When TaNbCo (space group Fmmm) is calculated with SevenNet-l3i5 (machine-learned potential), the lowest Γ-point phonon frequency excluding acoustic modes (imaginary reported as negative) is 79.07 cm⁻¹.
When K3Ni(CO3)(PO4) (space group Pmmn) is calculated with r2SCAN+U, the average K Bader charge is 0.87 e, the average Ni Bader charge is 1.41 e, the average C Bader charge is 2.32 e, the average P Bader charge is 3.86 e and the average O Bader charge is -1.46 e.
When rhombohedral calcium silicofluoride (space group R-3, no. 148) is calculated with a hybrid's calculation of manganese's light (HSE06 ΔSCF on r2SCAN+U's structure, scaled to measurement), the photon energy of Mn(II) emission is 2.449 eV.
We ran DFT (PBEsol) on triclinic ordered CuTe0.25Se0.25S1.5 (space group P1, no. 1) (remark: doubtful: it relaxed to a cell whose proportions differ from the given one's by over 8%) and found that its harmonic mean of the directional hole effective masses is 0.803 m₀ and its median optical excitation energy is 2.456 eV.